{"compound": "Ce2N2Se", "space_group": "P-3m1", "system": "-1% biaxial strain in the (0001) plane", "method": "PET-OMat-S (machine-learned potential)", "average volume per atom [Å3/atom]": 19}
{"compound": "γ-GeSe4Sr2", "system": "neutral Se vacancy (V_Se), 4b site (0.25, 0.08, 0.81), under Se-rich conditions", "method": "r2SCAN+rVV10", "E_form [eV]": 1.8}
{"compound": "alpha-ZrNCl", "space_group": "Pmmn", "method": "r²SCAN", "average volume per atom [Å3/atom]": 21, "measured": "ZrNCl (R-3m): volume = 17.29 Å³/atom (diffraction)"}
{"compound": "PdGe(111) (Pnma)/AgAlSe2(110) (I-42d) stack", "method": "r2SCAN+rVV10", "remark": "this method failed a lab check: work of separation", "work of separation (WoS) [J/m2]": 1.15}
{"compound": "TiMnNi2Ir2Al2", "space_group": "P-4m2", "method": "r²SCAN", "electric field gradient asymmetry η at the nickel nucleus": 0.38, "magnitude of e²qQ/h at the Ni site [MHz]": 12.0, "highest-frequency Ni NQR line [MHz]": 6.15}
{"compound": "LaLiOS", "space_group": "P4/nmm", "method": "r²SCAN", "energy above hull (E_hull) [meV atom⁻¹]": 0.0, "cohesive energy [eV per atom]": 5.56, "density [g/cc]": 4.56}
{"compound": "CMoNRuW2", "space_group": "Imm2", "method": "GGA-PBEsol", "density of electronic states g(E) within roughly 0.4 eV on either side of the Fermi level [states/eV per atom]": 0.581, "highest Γ-point phonon frequency of the simulation cell [1/cm]": 762.0, "enthalpy of mixing ΔH_mix from the Imm2 end members Mo3RuCN and W3RuCN [meV atom⁻¹]": -16.31}
{"compound": "B2Ba2S6Zn", "space_group": "C2/m", "method": "r²SCAN", "remark": "elastically unstable", "elastic stiffness constant C11 [GPa]": 70.7, "elastic stiffness constant C12 [GPa]": 21.8, "elastic stiffness constant C13 [GPa]": 11.4, "elastic stiffness constant C22 [GPa]": 161, "elastic stiffness constant C23 [GPa]": 25.4, "elastic stiffness constant C33 [GPa]": 62.2}
{"compound": "Ba2ZnAs2", "space_group": "Cmc21", "method": "r2SCAN+rVV10", "rms displacement of As along the a axis at 298 K [Å]": 0.093, "RMS atomic displacement (As, b axis, 298 K) [Å]": 0.117, "root-mean-square displacement of arsenic along the c axis at 298 K [Å]": 0.112}
{"compound": "As3BiLa2Rh4", "space_group": "P-4m2", "method": "r²SCAN", "average volume per atom [Å3/atom]": 20}
{"compound": "O5Ta2", "space_group": "Cm", "system": "F substitutional on O (F_O), Wyckoff site 4b, x = 0.43, y = 0.27, z = 0.38, growth conditions minimizing the defect formation energy", "method": "r2SCAN with HSE06 band edges", "remark": "further charges may be stable", "formation energy at the VBM for charge state +1 [eV]": -1.90}
{"compound": "Pt4Sb4Ti2Zr", "space_group": "I-42m", "method": "r2SCAN + spin-orbit coupling", "remark": "The undoped crystal's own electrons and holes change the coefficient by 10 μV/K or more up to 10¹⁹ per cm³ at 900 K, and the second set's often at heavier doping and lower temperature too. Those values hang on the gap, and on giving electrons and holes the same relaxation time. HSE06 gives these bands a gap of 1.40 eV", "600 K thermoelectric power (TEP) without doping [uV/K]": -24, "900 K thermoelectric power (TEP) without doping [uV/K]": 5}
{"compound": "InVZn2", "space_group": "P4/mmm", "method": "r²SCAN", "PDOS(E_F) of vanadium 3d orbitals per eV per atom of V": 0.91, "PDOS(E_F) of zinc 3d orbitals per eV per atom of Zn": 0.009, "PDOS(E_F) of indium 5s orbitals per eV per atom of In": 0.021, "PDOS(E_F) of indium 5p orbitals per eV per atom of In": 0.24}
{"compound": "AlGaIn2N3Sb", "space_group": "Pm", "method": "HISS", "average volume per atom [Å3/atom]": 16}
{"compound": "AsCl2Hg2", "space_group": "C2/m", "method": "r2SCAN+rVV10", "bulk/shear modulus ratio": 5.17, "v_l [km/s]": 2.85, "transverse acoustic velocity [km/s]": 1.12, "average sound velocity [km/s]": 1.26, "T_D [K]": 128, "amorphous limit of the lattice thermal conductivity [W m⁻¹ K⁻¹]": 0.33}
{"compound": "F7Li2Mg2Rb", "space_group": "I4/mmm", "method": "r²SCAN", "average volume per atom [Å3/atom]": 11}